Calculated properties

barium disilicate (space group Pnma), oxygen interstitial, in the growth that favours it most by r2SCAN with HSE06 band edges -> energy of formation for net charge +1 with the electron chemical potential at the VBM 1.23 eV, energy of formation for net charge 0 with the electron chemical potential at the VBM 2.51 eV, energy of formation for net charge -1 with the electron chemical potential at the VBM 5.56 eV, energy of formation for net charge -2 with the electron chemical potential at the VBM 8.92 eV
scheelite-type lead molybdate, on the r2SCAN structure by r2SCANh -> calculated E_gap 3.66 eV
praseodymium indate perovskite by r²SCAN -> bulk modulus B_0 162 GPa
AgCuPS4 (space group I-4), -1.5% biaxial strain in the (001) plane by r²SCAN -> electronic DOS in a window of about ±0.2 eV centered on the Fermi energy 0.706 states/eV per atom, strain energy 1.198 meV per atom, half-trace of the in-plane stress tensor (compression negative) -0.526 GPa
Ba2ZnO3 (space group C2/c), holes by r2SCAN + SOC -> largest ratio of power factor to scattering time at 300 K 14 ×10¹⁰ W/(m K² s), largest ratio of power factor to scattering time at 600 K 19 ×10¹⁰ W/(m K² s), largest ratio of power factor to scattering time at 900 K 20 ×10¹⁰ W/(m K² s)
Sc5RbTe8 (space group C2/m) by MACE-MPA-0+D3(BJ) (machine-learned potential) -> cell volume per atom 30.2 Å³ per atom
Ni12Ti2P7 (space group P-6) by r²SCAN -> average imaginary part of the interband relative permittivity (800–2500 nm) 45
Amm2 BaTiO3(010) on F-43m ZnS(100) by r2SCAN+rVV10 -> W_sep 1.26 J/m2, smallest cross-interface atomic separation 1.91 Å, interfacial dipole -2.01 eV
Ga3InN4 (space group R3m), +2.25% shear strain between [1-100] and [11-20] by HLE17 -> calculated minimum direct energy gap 0.987 eV [observed: In0.25Ga0.75N (alloy, wurtzite, P63mc): band gap 2.71 eV (film, spectroscopic ellipsometry)]
Ni3Ge2 (space group R-3m) by SevenNet-l3i5 (machine-learned potential) -> bulk modulus B_0 141 GPa
FrTl(SeO4)2 (space group R-3) by r²SCAN -> Se–O nearest-neighbor distance 1.62 Å, Tl–O nearest-neighbor distance 2.25 Å, Fr–O nearest-neighbor distance 3.22 Å
CsCdP3O9 (space group Pnma), at 300 K by r²SCAN -> a-axis lattice thermal conductivity 0.63 W/(m K)